First-principles data

Crystal & Space group & Case & Theory & Result & experimental value \\
\hline
hcp copper & - & - & DFT (PBEsol) & average volume per atom 11.4 A^3/atom & Cu (Fm-3m): volume 11.60 Å³/atom (diffraction) \\
Bi$_{2}$Pd$_{8}$Zr & P$\bar{1}$, triclinic & - & DFT (r2SCAN) & Zr 4d orbital occupancy per atom 2.8; centroid of the occupied Zr 4d PDOS (E$_{F}$ = 0) -3.07 eV; Pd 4d orbital occupancy per atom 9.3; centroid of the occupied Pd 4d PDOS (E$_{F}$ = 0) -2.88 eV; Bi 6s orbital occupancy per atom 1.7; centroid of the occupied Bi 6s PDOS (E$_{F}$ = 0) -11.44 eV & - \\
C$_{4}$H$_{12}$Cl$_{2}$CoN$_{20}$ & P4nc, tetragonal & - & r2SCAN+rVV10 & EFG tensor eigenvalue V$_{zz}$ for Co -4.60 ×10²¹ V/m²; Co-site field-gradient asymmetry parameter 0.00; Co quadrupolar coupling magnitude 46.7 MHz; highest nuclear quadrupole resonance frequency of cobalt 10.0 MHz; EFG tensor eigenvalue V$_{zz}$ for C 1.22 ×10²¹ V/m²; C-site field-gradient asymmetry parameter 0.95 & - \\
CsAs$_{4}$F$_{13}$ & I$\bar{4}$, tetragonal & - & DFT (r2SCAN) & E above hull 0.0 meV/atom; cohesive energy E$_{c}$ 3.71 eV atom⁻¹; density 3.70 g/cc & - \\
PtTa & P4/nmm, tetragonal & ε$_{biax}$ = +3% in the (100) plane & DFT (r2SCAN) & wavenumber of the lowest-lying optical phonon at the Brillouin zone centre (negative if imaginary) 103.8 cm⁻¹ & - \\
CeNbO$_{4}$ (cerium niobate) & C2/c, monoclinic & (1 1 $\bar{1}$) face, outermost layer O, subsurface Nb & r2SCAN+U & γ$_{surf}$ 1.21 J/m² & - \\
TlCs$_{3}$F$_{4}$ & R3m, rhombohedral & ε$_{biax}$ = +1% in the (0001) plane & GW (G0W0@r2SCAN) & computed VBM–CBM gap 6.69 eV & - \\
KCaBr3 & R-3 & - & hybrid DFT (HSE06) & computed VBM–CBM gap 5.89 eV & - \\
LiGaS$_{2}$O$_{8}$ & C2/m, monoclinic & - & DFT (r2SCAN) & CBM effective mass 0.76 m_0 & - \\
Zn$_{9}$Ag$_{2}$Y$_{3}$ & Immm, orthorhombic & - & DFT (r2SCAN) & modulus of elasticity in shear 41.2 GPa; Young's modulus (Y) 107 GPa; Poisson's ratio ν 0.29; density 7.09 g/cc; bulk modulus −V(∂P/∂V) 86.7 GPa; universal anisotropy 0.36 & - \\
Al$_{0.244}$Ga$_{0.756}$Sb & F$\bar{4}$3m, cubic & random mixed crystal & r2SCAN+rVV10 & mixing enthalpy ΔH$_{mix}$ 2.7 meV/atom; regular-solution interaction parameter 0.029 eV per shared site; density 5.25 g/cc; V/V$_{Vegard}$ − 1 0.1 % & - \\
La5Bi4S & Immm & - & r2SCAN+rVV10 & average volume per atom 34.1 A^3/atom & - \\